Computed values

1. Hf2CTe (#160): DFT (r2SCAN) (remark: metallic, and in good metals electrons carry most of the heat) B/G 1.39, speed of longitudinal sound waves 5.01 km/s, transverse sound velocity 3.04 km/s, average sound velocity 3.35 km/s, Debye temperature θ_D 384 K, minimum lattice thermal conductivity κ_min 0.91 W/m·K
2. TaVFe2Sb2 (#6): DFT (r2SCAN) B/G 1.72, speed of longitudinal sound waves 4.91 km/s, transverse sound velocity 2.81 km/s, average sound velocity 3.12 km/s, Debye temperature θ_D 363 K, minimum lattice thermal conductivity κ_min 0.90 W/m·K
3. SrPbTe2 (#123): r2SCAN+rVV10 B/G 1.78, speed of longitudinal sound waves 3.33 km/s, transverse sound velocity 1.89 km/s, average sound velocity 2.10 km/s, Debye temperature θ_D 190 K, minimum lattice thermal conductivity κ_min 0.36 W/m·K
4. Mg3Zr12Ti (#123): DFT (r2SCAN) (remark: metallic, and in good metals electrons carry most of the heat) B/G 2.04, speed of longitudinal sound waves 4.95 km/s, transverse sound velocity 2.69 km/s, average sound velocity 3.01 km/s, Debye temperature θ_D 318 K, minimum lattice thermal conductivity κ_min 0.72 W/m·K
5. Tutton salt Rb2Cu(SO4)2·6H2O: DFT (r2SCAN) B/G 2.65, speed of longitudinal sound waves 3.94 km/s, transverse sound velocity 1.97 km/s, average sound velocity 2.21 km/s, Debye temperature θ_D 297 K, minimum lattice thermal conductivity κ_min 0.89 W/m·K
6. YNi3B2 (#191): DFT (r2SCAN) (remark: metallic, and in good metals electrons carry most of the heat) B/G 2.10, speed of longitudinal sound waves 6.77 km/s, transverse sound velocity 3.65 km/s, average sound velocity 4.08 km/s, Debye temperature θ_D 545 K, minimum lattice thermal conductivity κ_min 1.6 W/m·K
7. Be2GeSiAs4 (I-4): DFT (r2SCAN) B/G 1.32, speed of longitudinal sound waves 6.00 km/s, transverse sound velocity 3.69 km/s, average sound velocity 4.07 km/s, Debye temperature θ_D 451 K, minimum lattice thermal conductivity κ_min 1.0 W/m·K
8. CrN (#194): DFT (r2SCAN) B/G 1.33, speed of longitudinal sound waves 9.25 km/s, transverse sound velocity 5.67 km/s, average sound velocity 6.26 km/s, Debye temperature θ_D 901 K, minimum lattice thermal conductivity κ_min 2.7 W/m·K
9. half-Heusler ScAuSn (#216): DFT (r2SCAN) B/G 1.97, speed of longitudinal sound waves 4.36 km/s, transverse sound velocity 2.40 km/s, average sound velocity 2.68 km/s, Debye temperature θ_D 282 K, minimum lattice thermal conductivity κ_min 0.64 W/m·K [experiment: mean speed of sound 2.906 km/s (polycrystal)]
10. HfTeSe (#12): r2SCAN+rVV10 B/G 1.44, speed of longitudinal sound waves 2.78 km/s, transverse sound velocity 1.67 km/s, average sound velocity 1.85 km/s, Debye temperature θ_D 181 K, minimum lattice thermal conductivity κ_min 0.37 W/m·K
11. Sr2Pt4ZnSi3 (#115): DFT (r2SCAN) (remark: metallic, and in good metals electrons carry most of the heat) B/G 3.96, speed of longitudinal sound waves 4.11 km/s, transverse sound velocity 1.79 km/s, average sound velocity 2.02 km/s, Debye temperature θ_D 227 K, minimum lattice thermal conductivity κ_min 0.61 W/m·K
12. Y3AlSe2 (#71): r2SCAN+rVV10 (remark: metallic, and in good metals electrons carry most of the heat) B/G 1.59, speed of longitudinal sound waves 5.10 km/s, transverse sound velocity 2.98 km/s, average sound velocity 3.31 km/s, Debye temperature θ_D 337 K, minimum lattice thermal conductivity κ_min 0.72 W/m·K
13. BiCrTe2 (R-3m): r2SCAN+rVV10 (remark: metallic, and in good metals electrons carry most of the heat) B/G 4.10, speed of longitudinal sound waves 3.03 km/s, transverse sound velocity 1.30 km/s, average sound velocity 1.47 km/s, Debye temperature θ_D 142 K, minimum lattice thermal conductivity κ_min 0.33 W/m·K
14. La4Ir3Cu (Pmm2): DFT (r2SCAN) (remark: metallic, and in good metals electrons carry most of the heat) B/G 4.03, speed of longitudinal sound waves 3.25 km/s, transverse sound velocity 1.40 km/s, average sound velocity 1.59 km/s, Debye temperature θ_D 163 K, minimum lattice thermal conductivity κ_min 0.40 W/m·K
15. Ba3Ag4In4 (#71): DFT (r2SCAN) (remark: metallic, and in good metals electrons carry most of the heat) B/G 3.15, speed of longitudinal sound waves 2.93 km/s, transverse sound velocity 1.39 km/s, average sound velocity 1.56 km/s, Debye temperature θ_D 149 K, minimum lattice thermal conductivity κ_min 0.33 W/m·K
16. MgMn4S8 (#166): DFT (r2SCAN) B/G 1.57, speed of longitudinal sound waves 5.16 km/s, transverse sound velocity 3.03 km/s, average sound velocity 3.36 km/s, Debye temperature θ_D 373 K, minimum lattice thermal conductivity κ_min 0.87 W/m·K